| crystal | space group | system | theory | remark | result | experiment |
|---|---|---|---|---|---|---|
| Ag₆BaSn₄ | #187 | - | r2SCAN | - | Ba 5p electron count per atom (filled states) 6.0; occupied Ba 5p band center relative to the Fermi level -13.89 eV; Ag 4d electron count per atom (filled states) 9.8; occupied Ag 4d band center relative to the Fermi level -5.09 eV; Sn 5s electron count per atom (filled states) 1.6; occupied Sn 5s band center relative to the Fermi level -7.46 eV | - |
| Fe₃H₆O₁₄S₂Tl | #166 | - | r2SCAN+U shifted to the HSE06 gap | - | long-wavelength index of refraction 1.84; clamped-ion dielectric permittivity ε(∞) 3.40; n at 589 nm 1.91; long-wavelength birefringence 0.025; birefringence at 589 nm 0.033; Abbe no. 14 | - |
| Mg₃O₈Sn₅ | #35 | sheet, 1 layer | rev-vdW-DF2 | - | cleavage energy 0.25 J/m^2 | - |
| CaH₄I₂O₁₀·4H₂O | #15 | - | r2SCAN+rVV10 shifted to the HSE06 gap | - | refractive index for 589 nm light polarised parallel to the b-axis 1.70; principal refractive index at 589 nm (axis inclined 8° to c) 1.73; refractive index at 589 nm nearly parallel to a* 1.78 | - |
| As₂La₄PTe | #10 | - | r2SCAN+rVV10 | - | V/N 30.0 Å³/atom | - |
| AgCl₄Li₃ | #160 | +2% biaxial strain in the (0001) plane | PBEsol | - | lowest optical phonon frequency at Γ (imaginary shown as negative) 24.34 cm-1; relative permittivity ε_r (electronic contribution, averaged over directions) 2.851; orientationally averaged refractive index in the long-wavelength limit 1.688; double refraction (n_e − n_o) -0.015 | - |
| AcAt₃ | - | (0001) film, about 12 Å thick, with Cl for the outermost At | r2SCAN | - | VBM depth below vacuum 5.11 eV | - |
| BaBiCoO₄ | #2 | - | r2SCAN+U | - | magnetic moment 0.00 μB/atom | - |
| Mn2FeCo2IrAl2 | P-4m2 | - | r2SCAN | - | saturation magnetization 0.82 T; spin polarization at the Fermi level 95 % | - |
| AcKS₄Sn | #11 | - | r2SCAN+rVV10 | - | Sn–S nearest-neighbor distance 2.35 angstrom; Ac–S nearest-neighbor distance 3.01 angstrom; K–S nearest-neighbor distance 3.16 angstrom | - |
| La₂PdRh | #11 | - | r2SCAN | - | lightness in the CIE L*a*b* color space 78; CIELAB a* -1; yellowness (b*) 1; C* 2 | - |
| Ag₂Si₂Tb | #139 | - | r2SCAN | - | unscreened Drude plasma energy 4.47 eV; minimum unscreened plasma energy over polarizations 4.24 eV; lowest plasmon frequency 14.87 eV; solar energy absorption of an opaque layer 47 %; luminous transmittance T_lum for a 10 nm thin film 32 %; hyperbolic spectral bandwidth Δ(ħω) 0.00 eV | - |
| Fe₄TaZn | #216 | - | r2SCAN | - | single-crystal elastic constant C11 282 GPa; single-crystal elastic constant C12 125 GPa; single-crystal elastic constant C44 111 GPa | - |
| Cu3Ge2Nb2O12 | C2/m | (100) surface | r2SCAN+U | may be polar | surface energy γ 1.27 J/m^2 | - |
| theta-CuAl2 | I4/mcm | - | LAK | - | isotropic shear modulus 43.1 GPa; E (polycrystalline average) 114 GPa; ν (polycrystalline) 0.328; C11 192 GPa; C12 73.9 GPa; C13 62.8 GPa | shear modulus 41.4 GPa (4.2 K, ultrasonic pulse-echo), Young's modulus 110 GPa, Poisson's ratio 0.34 (4.2 K, ultrasonic pulse-echo) |
| MgZnPb2Br8 | C2/m | - | HSE06+D3(BJ) | - | harmonic average of the effective mass of holes over crystal directions 0.757 mₑ; Hill shear modulus 10.63 GPa; aggregate Young's modulus Y (VRH) 27.26 GPa; highest phonon frequency at q = 0 for the cell used in the calculation 231.2 cm-1; energy relative to the composition-weighted average of MgPbBr₄ and ZnPbBr₄ in their P2/m forms 0.682 meV/atom; Poisson's ratio (Voigt–Reuss–Hill average) 0.282 | - |
| PtGaGe | F-43m | - | r2SCAN | - | DOS at the Fermi level (SOC included) 0.30 per eV per atom | - |
| CrO₄Zr | #1 | - | r2SCAN+U | - | single-crystal elastic constant C24 6.6 GPa; single-crystal elastic constant C25 -1.9 GPa; single-crystal elastic constant C26 1.2 GPa; single-crystal elastic constant C34 0.6 GPa; single-crystal elastic constant C35 0.3 GPa; single-crystal elastic constant C36 -1.7 GPa | - |
| Fe₇InO₂₈P₈ | #1 | - | r2SCAN+U | - | density 3.97 g cm⁻³; E_hull (compound itself excluded from the hull) 38 meV/atom | - |
| Mn4Pt2ZnCu | C222 | - | r2SCAN | - | V/N 14.0 Å³/atom | - |
| As₄LaPd₆ | #187 | - | r2SCAN | - | formation enthalpy -0.62 eV atom⁻¹ | - |
| BeCs₂I₅ | #8 | - | r2SCAN+rVV10 | - | mean atoms-in-molecules (AIM) basin volume for Cs 40.1 Å^3; mean atoms-in-molecules (AIM) basin volume for Be 2.7 Å^3; mean atoms-in-molecules (AIM) basin volume for I 51.2 Å^3 | - |
| C₁₈H₂₀CuN₄O₆ | #2 | (1-11) surface plane, terminated by H over OH₄ | r2SCAN+rVV10 | - | occupied surface-state level above the bulk VBM 0.19 eV; mean of the two principal surface stresses (tension positive) 0.2 N/m | - |
| ScRu3Al2 | Cmmm | - | r2SCAN | - | magnetic moment 0.08 μB/atom | - |